DFT results

- RbKI₂Br₄ (#10): r²SCAN+rVV10 computed bandgap 1.94 eV
- tausonite (SrTiO₃): DFT (PBEsol) ⟨ε∞⟩ 6.357 [measured: electronic permittivity = 5.1 (cubic perovskite, single crystal, ellipsometry)]
- Pb₂TeI₂ (#166): vdW-DF3-opt2 formation energy -0.52 eV atom⁻¹
- face-centered cubic Li: DFT-LDA density of states within about 0.2 eV of the Fermi energy 0.496 states/eV per atom, average Fermi velocity 7.793 10⁵ m/s, Hill shear modulus 5.96 GPa, polycrystalline Young's modulus (Hill) 15.79 GPa, c11 17.63 GPa, c12 13.62 GPa [measured: Li (bcc, Im-3m): shear modulus = 4.3 GPa, Young's modulus = 11.7 GPa]
- Cs2Hg3Po4 (C222): r²SCAN+rVV10 atomic volume 39.5 Å³ per atom
- NaLi4ReO6 (C2): r2SCAN meta-GGA conduction-band effective mass 2.41 m0
- MoTe₄Br (#2), two-dimensional (2D) nanosheet, 1 monolayer: r²SCAN+rVV10 energy of cleavage 0.30 J/m²
- Nb2PdAl3 (P63/mmc): r²SCAN+rVV10, from the optical spectrum intraband plasma energy ħω_p 2.96 eV
- InAl2PAs2 (I-4m2), +1.5% biaxial strain in the (001) plane: DFT (PBEsol) hole effective mass (harmonic mean over directions) 0.200 m0, E(ε) − E(0) 3.164 meV atom⁻¹, average of the two in-plane principal stresses (tension taken as positive) 1.421 GPa
- antifluorite Li₂S: DFT (PBEsol) (remark: without LO-TO splitting) highest optical phonon frequency at Γ 388 1/cm [measured: highest zone-centre phonon = 373 cm⁻¹ (powder, Raman spectroscopy)]
- HfSiSe (P4/nmm): r²SCAN+rVV10 density ρ 8.74 g cm⁻³, energy relative to competing phases -62 meV atom⁻¹, cohesive energy (E_coh) 5.86 eV atom⁻¹, density of states at the Fermi level 0.08 per eV per atom [measured: density = 8.65 g/cm³ (tetragonal, X-ray density)]
- ZrTe (#187), +2.4% uniaxial strain parallel to [0001]: DFT (PBEsol) E(ε) − E(0) 5.229 meV atom⁻¹, σ (uniaxial, tension positive) 3.096 GPa
- K2PdBr4 (P4/mmm): HSE06 hybrid DFT computed bandgap 2.56 eV [measured: optical gap = 1.82 eV (single crystal, 8 K, optical absorption)]
- Pb₂WMoO₈ (#82), +3% (100) biaxial strain: optB88-vdW computed bandgap 3.00 eV
- NaZnBi (P4/nmm): r²SCAN with spin-orbit coupling E_inv (r2SCAN, negative for inverted bands) 0.00 eV
- RbH₄Cl₅ (#82): time-dependent LDA TDDFT principal electron energy-loss peak position 21.5 eV